DFT results

compound & symmetry & case & functional & remark & result & lab value \\
\hline
Ni4Sc3P4 & Immm, No. 71 & - & r2SCAN & metallic, and in good metals electrons carry most of the heat & K/G 1.64; longitudinal acoustic velocity 7.25 km s⁻¹; transverse elastic wave velocity v_t 4.20 km s⁻¹; mean sound velocity v_m 4.66 km s⁻¹; characteristic Debye temperature Θ 586 K; lower limit of lattice thermal conductivity 1.5 W/(m K) & - \\
Sr2PdCuIn4 & Amm2 & - & r2SCAN & - & formation energy per atom -0.5 eV atom⁻¹ & - \\
DyTb2Cs3S6 & C2/m, No. 12 & self-trapped electron polaron & r2SCAN+rVV10 & no self-trapped carrier was found & E_ST 0.00 eV & - \\
Mg0.5Al0.4Si0.1O1.3 glass & - & - & r2SCAN+rVV10 & a learned potential made the glass & average Born dynamical charge of aluminum 2.60 e; average Born dynamical charge of magnesium 2.00 e; average Born dynamical charge of oxygen -1.80 e; average Born dynamical charge of silicon 3.02 e & - \\
In5Sr4Ge2 & P2/m, No. 10 & - & r2SCAN & - & L* 76; a* coordinate in CIELAB color space -2; colour coordinate b* -2; C*_ab 2 & - \\
TaBa3As3O & Pnma, No. 62 & - & r2SCAN+rVV10 shifted to the HSE06 gap & - & real part of the refractive index for E ∥ a at 589 nm 2.94; RI at 589 nm (along b) 3.87; refractive index along the c axis at 589 nm 3.75 & - \\
argyrodite Ag8GeS6 & - & - & revTPSS & it relaxed far from the starting structure & volume per atom 19 Å3/atom & volume = 19.99 Å³/atom (diffraction) \\
AuCu3Mg4 & P4/mmm, No. 123 & - & r2SCAN & - & average Bader volume of Mg 5.8 Å3; average Bader volume of Cu 23.8 Å3; average Bader volume of Au 31.8 Å3 & - \\
Pr2O2Se (01-11)/Sr2PdO3 (001), fit 2 & - & - & r2SCAN+rVV10 with HSE06 band edges & 4f levels left out & valence band discontinuity ΔE_v (positive if higher in Pr2O2Se) 0.216 eV; conduction band discontinuity ΔE_c (positive if higher in Pr2O2Se) 1.19 eV & - \\
Sr2GaAlSe5 & Cmc21 & Li on Sr's site, site 4a at 0 0.12 0, in the growth that favours it most & r2SCAN+rVV10 with HSE06 band edges & further charges may be stable & formation energy at the VBM for charge state +1 1.02 eV; formation energy at the VBM for charge state 0 0.70 eV; formation energy at the VBM for charge state -1 1.24 eV & - \\
BiCdMgBaSb & P2/m, No. 10 & - & r2SCAN & - & mass density 5.99 g/cm³; energy relative to competing phases 7 meV per atom; cohesive energy E_c 2.69 eV atom⁻¹ & - \\
NiCuTi4 & P4/mmm, No. 123 & at 2 GPa & r2SCAN+rVV10 & - & volume per atom 15 Å3/atom & - \\
NbTaTe4 & P1, No. 1 & - & r2SCAN+D4 & - & net magnetic moment μ 0.0 μ_B/atom & - \\
SnMn2MgO6 & R3, No. 146 & - & r2SCAN+U & - & largest local moment 4.05 Bohr magnetons; μ_0M 0.86 T; E(lowest non-FM order) − E(FM) 23 meV per magnetic atom & - \\
InZnAg2(100) surface & I4/mmm, No. 139 & 8.3-Å-thick slab & PET-OMat-S (machine-learned potential) & - & specific surface energy 0.6 J/m2 & - \\
RhRb2O4 & C2/m, No. 12 & - & r2SCAN & - & Curie–Weiss temperature -28 K & - \\
C20H30Li2N2O12 & P-1, No. 2 & - & r2SCAN+rVV10 shifted to the HSE06 gap & - & long-wavelength limit of the optical refractive index n_∞ 1.70; high-frequency dielectric constant ε_∞ 2.90; n(589 nm) 1.76; optical anisotropy Δn in the long-wavelength limit 0.186; Δn(589 nm) 0.247; Abbe number 13 & - \\
Ni2CrB4 & Immm, No. 71 & - & r2SCAN & - & reflectance at 450 nm 48 %; reflectance at 550 nm 51 %; reflectance at 633 nm 52 %; reflectance at 650 nm 52 % & - \\
VOI2Br & C2/m, No. 12 & - & HSE06 & - & calculated bandgap energy 0.0 eV & - \\
Ga27As26N & P1, No. 1 & antisite N on the Ga sublattice (N_Ga), Wyckoff position 1a (0.26, 0.52, 0.93) & DD-RSH-CAM & further charges may be stable & (+/0) donor level above the valence band 0.32 eV; donor ionization energy (+/0) 0.86 eV; acceptor ionization energy (0/-) 1.02 eV; (0/-) acceptor level below the conduction band 0.15 eV; (-/2-) double acceptor level above the valence band 1.12 eV; (-/2-) double acceptor level below the conduction band 0.05 eV & - \\
SnGeTe2 & Pm, No. 6 & Pb replacing Ge (Pb_Ge) (site 2 of 2), substitution level 1/8 & PET-OMat-S (machine-learned potential) & - & substitutional energy -0.6 eV & - \\
As27Se8.8Te64.2 glass & - & - & HSE06 & a learned potential made the glass & calculated bandgap without tail states 1.323 eV & - \\
Ce3Ba2Se8 & C2/m, No. 12 & - & r2SCAN+rVV10 & - & ⟨q_Bader⟩(Ba) 1.50 e; ⟨q_Bader⟩(Ce) 1.86 e; ⟨q_Bader⟩(Se) -1.07 e & - \\
Co2O3F & Cmce & - & r2SCAN+U & - & modulus of elasticity in shear 92.2 GPa; E-modulus 239 GPa; lateral contraction ratio ν 0.29; mass density 5.24 g/cm³; bulk modulus B 191 GPa; Ranganathan–Ostoja-Starzewski anisotropy index 0.81 & - \\